DFT results

When LiH3SO in C2/m is calculated with r2SCAN (remark: doubtful: it includes the strain energy of another functional's geometry), the enthalpy of formation is -0.86 eV/atom.
When Na$_{3}$Pu$_{2}$HfSe$_{6}$ in #12 is calculated with HSE06, the theoretical bandgap is 0.00 eV.
We ran r2SCAN on KSc2F7 in Cmmm and found that its bulk modulus is 80.7 GPa.
When glassy Hf$_{0.61}$Zr$_{0.32}$Y$_{0.07}$O$_{1.965}$ is calculated with r2SCAN+rVV10 (remark: a learned potential made the glass; this method failed its lab check; its conductivities tend to be low), the k$_{AF}$ (T = 100 K) is 0.423 W/m-K, the k$_{AF}$ (T = 150 K) is 0.597 W/m-K, the k$_{AF}$ (T = 200 K) is 0.728 W/m-K, the k$_{AF}$ (T = 250 K) is 0.822 W/m-K, the k$_{AF}$ (T = 400 K) is 0.970 W/m-K and the k$_{AF}$ (T = 500 K) is 1.02 W/m-K.
We ran HSE06 on Al on Hf's site next to Si on Hf's site in HfZrO4 in Pc (an ordered alloy) (remark: the host may rearrange around Al_Hf–Si_Hf(+1); the host may rearrange around Al_Hf–Si_Hf(+2)) and found that its double donor level (+2/+1) above E$_{v}$ is 0.66 eV and its double donor level (+2/+1) below E$_{c}$ is 4.92 eV.
We ran PBEsol on MgAg2SiSSe3 in Cm (remark: doubtful) and found that its harmonic average of the effective mass of holes over crystal directions is 0.727 m_e.
When holes in C$_{5}$H$_{12}$CuIN$_{2}$S in #2 is calculated with HSE06 + SOC, the Seebeck coefficient at 600 K and a carrier concentration of 1e+18 cm⁻³ is 752 uV/K, the Seebeck coefficient at 600 K and a carrier concentration of 1e+19 cm⁻³ is 553 uV/K, the Seebeck coefficient at 600 K and a carrier concentration of 1e+20 cm⁻³ is 356 uV/K and the Seebeck coefficient at 600 K and a carrier concentration of 1e+21 cm⁻³ is 162 uV/K.
When Li4ScPu3Se8 in R-3m is calculated with r2SCAN, the magnetization is 0.47 T.
Experimentally, Cd2P3Cl (C2/c) has a band gap of 1.87 eV (powder). We ran HSE06 on Cd$_{2}$P$_{3}$Cl in #15 and found that its theoretical smallest direct gap is 2.36 eV and its theoretical band gap in the presence of spin-orbit coupling is 1.90 eV.
We ran r2SCAN on Ca3SnTe4 in R-3m and found that its high-frequency dielectric constant ε$_{∞}$ (r2SCAN) is 8.11.
When LaYCuZn in F-43m is calculated with r2SCAN, the reflectance at a wavelength of 450 nm is 48 %, the reflectance at a wavelength of 550 nm is 47 %, the reflectance at a wavelength of 633 nm is 52 % and the reflectance at a wavelength of 650 nm is 54 %.
When CoRhAl2 in P4/mmm is calculated with r2SCAN, the electronic DOS at the Fermi energy is 0.22 per eV per atom.
When HfMoS$_{3}$Te in #156 is calculated with r2SCAN+rVV10, the lattice parameter a is 3.445 Å, the lattice parameter c is 12.67 Å, the crystal density is 6.350 g/cm³, the mean NN distance is 2.536 Å, the shortest bond length from S to its first coordination sphere is 2.443 Å and the longest S–X distance (X = first-shell neighbor) is 2.546 Å.
We ran PBEsol on K6ZnCdH10 in I-42m and found that its electron effective mass is 0.59 m_e.
When VAg in #51 is calculated with PBEsol, the softest optical mode frequency at q = 0 (negative if unstable) is 79.97 cm⁻¹, the λ is 0.408 and the electron MFP at 300 K is 3.697 nm.
We ran r2SCAN+rVV10 on C$_{26}$H$_{38}$N$_{6}$S$_{2}$ in #2 and found that its principal EFG component V$_{zz}$ at the S site is 21.7 ×10²¹ V/m², its electric field gradient asymmetry η at the sulfur nucleus is 0.49, its size of the S NMR quadrupolar coupling C$_{Q}$ is 36.4 MHz and its highest ν$_{NQR}$(S) is 18.9 MHz.
We ran PBEsol on Ba$_{5}$SSe$_{4}$ in #71 (+0.8% uniaxial strain along [010]) (remark: without LO-TO splitting) and found that its highest Γ-point phonon frequency is 192 cm⁻¹.
When neutral antisite Ti on the Pd sublattice (Ti$_{Pd}$) in TiPdZnAl in #216 (32-atom cell) is calculated with r2SCAN+SOC, the electronic DOS in a window of about ±0.4 eV centered on the Fermi energy is 0.462 states/eV per atom.
Experimentally, AuBr (phase not stated) has a cohesive energy of 494 kJ/mol (heats of formation) and a formation enthalpy of -14.2 kJ/mol (298 K). Experimentally, AuBr (tetragonal) has a density of 8.2 g/cm³ (298 K). When I-aurous bromide is calculated with r2SCAN+rVV10, the energy above the convex hull is 34 meV per atom, the cohesive energy (E$_{coh}$) is 2.73 eV/atom, the crystal density is 8.34 g/cm³ and the formation energy with SOC is -0.047 eV/atom.
We ran r2SCAN+rVV10 on rhombohedral Al$_{2}$O$_{3}$(01$\bar{1}$2) on a CaMg$_{2}$N$_{2}$(10$\bar{1}$1) substrate, fit 2 and found that its ideal work of separation (W$_{sep}$) is 1.58 J/m2, its shortest distance across the interface is 1.92 Å and its potential step due to the interface dipole is 1.56 eV.
When SrGa$_{2}$Br$_{4}$ in #12 is calculated with r2SCAN+rVV10, the m*$_{h}$ (23° off [10$\bar{1}$]) is 1.5 m_e, the b-axis hole mass m$_{h}$,b is 1.7 m_e and the m*$_{h}$ (27° off [101]) is 3.2 m_e.
We ran r2SCAN on a (110)-oriented surface of Ag$_{4}$Zn$_{5}$Al in #123 (5.9 Å film) and found that its theoretical bandgap is 0.00 eV.
We ran r2SCAN on SrClBr in #166 (+0.5% biaxial strain in the (11-20) plane) and found that its theoretical minimum direct band gap is 5.444 eV.
We ran r2SCAN on InGa in C2/m and found that its wavelength of the dip in reflectivity is 700 nm and its reflectivity at the bottom of the spectral dip is 78 %.